Table 8. Electron affinity of some elements
Element	EA (eV)
arsenic	0.80
selenium	2.02